Potassium has a first ionization potential of 4.34 eV.

The element calcium has a first ionization potential of 6.11 eV.

The first ionization potential of scandium is 6.56 eV.

The first ionization potential of the titanium atom is 6.83 eV.

Vanadium's first ionization potential is 6.75 eV.

What is the first ionization potential of chromium? It is 6.77 eV.